Calculated properties

rock-salt strontium telluride, (111) biaxial strain, ε = +3.6% by GW (G₀W₀@PBE) → calculated direct band gap 3.558 eV; vs measured: unstrained SrTe (Fm-3m): smallest direct gap 3.6 eV (optical spectroscopy)
sample of GaAs grown at 875 °C (anion share 0.5) with 10^19 Be and 10^17.5 O dopant atoms per cubic centimeter by VASP (PBEsol with hybrid band edges) (remark: an upper limit) → log10 of the solid solubility limit in atoms/cm³ 10.00
NaLi$_{3}$Zn$_{2}$Cl$_{8}$ (sodium lithium zinc chloride) (space group R$\bar{3}$m, No. 166) by r2SCAN, of the electrons alone, at long wavelengths → birefringence 0.013, n 1.702
Al4P3As (space group R3m) by hybrid DFT (HSE06) → calculated direct band gap 3.017 eV